CsCl-type YMg
functional: DFT-PBE
theoretical bandgap: 0.00 eV

α-Sn (Fd-3m), +0.5% biaxial strain in the (001) plane
functional: DFT-PBEsol
B_0: 41 GPa
measured: unstrained Sn (diamond cubic (alpha), Fd-3m): bulk modulus 43 GPa

CsCo3O6 (C2)
functional: r2SCAN+U
density ρ: 4.65 g/cm^3
signed distance to the hull of all other phases (positive above): -7 meV atom⁻¹

Zn2MgO3 (I-4m2), uniaxially strained by +4.5% along [001], zero transverse strain
functional: GLLB-SC
hole eff. mass (directional harmonic avg.): 0.844 m_0

brookite titania (Pbca), (001)-plane biaxial strain: -0.5%
functional: GFN1-xTB (tight binding)
hole eff. mass (directional harmonic avg.): 2.468 m_0
strain energy: 0.407 meV atom⁻¹
avg. in-plane stress (+ = tension): -1.374 GPa
measured: unstrained TiO2 (anatase, I41/amd): hole mass 0.8 m_e (298 K)

KV3Sb5 (P6/mmm)
functional: r2SCAN+rVV10
maximum local moment m_max: 1.18 μ_B
absolute spin polarisation at the Fermi level: 32 %

Mn2KF6 (C2)
functional: DFT-r2SCAN
remark: the magnetic order is undecided
maximum local moment m_max: 4.07 μ_B
saturation magnetic polarisation J_s: 0.79 T
energy gain of the FM state over the most stable alternative spin configuration: 1 meV per magnetic atom

lanthanum monoselenide (Fm-3m), at the lattice parameters of LaSb
functional: DFT-PBEsol
elastic stiffness constant C44: 17.32 GPa
direction-averaged Drude plasma frequency: 4.481 eV
direction-averaged ρλ: 13.57 10⁻¹⁶ Ω m²
Hill-averaged Poisson ratio: 0.172
v_L (polycrystal): 3.118 km/s
isotropic aggregate V_S: 1.962 km/s

fluorite cadmium(II) fluoride (Fm-3m), uniaxial strain ∥ [001]: -1%
functional: DFT-PBEsol
strain energy: 0.669 meV atom⁻¹
uniaxial stress σ (positive in tension): -1.450 GPa

AlB2-type vanadium diboride (P6/mmm)
functional: DFT-PBE
atomic volume: 7.9 Å^3/atom
measured: volume 7.82 Å³/atom (diffraction)

MnCaF4 (I4/mcm)
functional: CHGNet 0.3.0 (machine-learned potential)
atomic volume: 13.6 Å^3/atom

MgTe (F-43m)
functional: DFT-HSE06
theoretical bandgap: 3.25 eV
measured: band gap 3.5 eV (quoted in the Experimental column of Table 1)

NiYbH5 (Immm)
functional: DFT-r2SCAN
remark: the magnetic order is undecided
maximum local moment m_max: 0.21 μ_B
saturation magnetic polarisation J_s: 0.03 T
absolute spin polarisation at the Fermi level: 82 %
energy gain of the FM state over the most stable alternative spin configuration: -0.2 meV per magnetic atom

(NH4)2Zn2P6O18·8H2O (P-1)
functional: r2SCAN+rVV10
density ρ: 2.34 g/cm^3
signed distance to the hull of all other phases (positive above): 23 meV atom⁻¹
cohesive energy: 4.25 eV/atom

CdPo (F-43m)
functional: DFT-r2SCAN
density ρ: 6.94 g/cm^3
signed distance to the hull of all other phases (positive above): -220 meV atom⁻¹
cohesive energy: 1.99 eV/atom
DOS at E_F: 0.00 per eV per atom
measured: density 7.2 g/cm³ (sphalerite)

RuCs3O5 (Ibam)
functional: DFT-r2SCAN
maximum local moment m_max: 0.93 μ_B
saturation magnetic polarisation J_s: 0.06 T
energy gain of the FM state over the most stable alternative spin configuration: -7 meV per magnetic atom

CsCd4P3 (P4/mmm)
functional: DFT-r2SCAN
density ρ: 5.32 g/cm^3
cohesive energy: 2.19 eV/atom

tantalum triselenide (P2_1/m)
functional: r2SCAN+rVV10
atomic volume: 21.9 Å^3/atom

LiNa5O3 (C2/m)
functional: DFT-PBE
density ρ: 2.28 g/cm^3
cohesive energy: 3.08 eV/atom

In4AlP5 (R3m)
functional: DFT (LDA)
theoretical E_g^dir: 0.848 eV
measured: Al0.2In0.8P (P63mc): band gap 1.8 eV (nanostructure, 300 K, broad cathodoluminescence peak assigned to the shell)

NiTaP2 (Pnma)
functional: DFT-r2SCAN
RMS Fermi velocity v_F,rms: 3.41 10⁵ m/s

TiY2BaO6 (P2_1)
functional: DFT-r2SCAN
heat of formation: -3.55 eV/atom

VTaScB6 (P6mm)
functional: DFT-r2SCAN
density ρ: 7.10 g/cm^3
signed distance to the hull of all other phases (positive above): 32 meV atom⁻¹
cohesive energy: 6.83 eV/atom
DOS at E_F: 0.24 per eV per atom

KCsCl2F4 (R-3m)
functional: DFT-HSE06
magnetic moment per atom: 0.00 μB per atom

VNbSi (P-62m)
functional: DFT-r2SCAN
heat of formation: -0.66 eV/atom

chromium silicon tritelluride (R-3), ultrathin sheet, layer count 1
functional: rev-vdW-DF2
cleavage energy E_cl: 0.32 J/m2

BaCu2O2 (I41/amd)
functional: PET-OMAD
MLIP-predicted thermal pressure coefficient αK_T at 300 K: 2.21 MPa/K

AgNaH2 (I-42d)
functional: DFT-r2SCAN
density ρ: 4.22 g/cm^3
signed distance to the hull of all other phases (positive above): 62 meV atom⁻¹
cohesive energy: 2.24 eV/atom

α-lithium metaaluminate, +1.12% shear, axes [0001] and [1-100]
functional: PET-MAD-S 1.6 (machine-learned potential)
strain energy: 0.220 meV atom⁻¹
tangential stress: 0.831 GPa

Al2LaGe2 (P-3m1), uniaxial strain ∥ [0001]: -2%
functional: DFT-PBE
D(E) averaged from about 0.2 eV below to about 0.2 eV above E_F: 0.342 states/eV per atom
strain energy: 2.375 meV atom⁻¹
uniaxial stress σ (positive in tension): -1.703 GPa

Co2RuTa (P4/mmm)
functional: DFT-PBE
elastic stiffness constant C13: 185.3 GPa
elastic stiffness constant C33: 371.1 GPa
elastic stiffness constant C44: 174.2 GPa
Hill-averaged Poisson ratio: 0.284
v_L (polycrystal): 5.793 km/s
isotropic aggregate V_S: 3.181 km/s

Fe2CuNaSe3S (Cm)
functional: DFT-r2SCAN
magnetic moment per atom: 0.00 μB per atom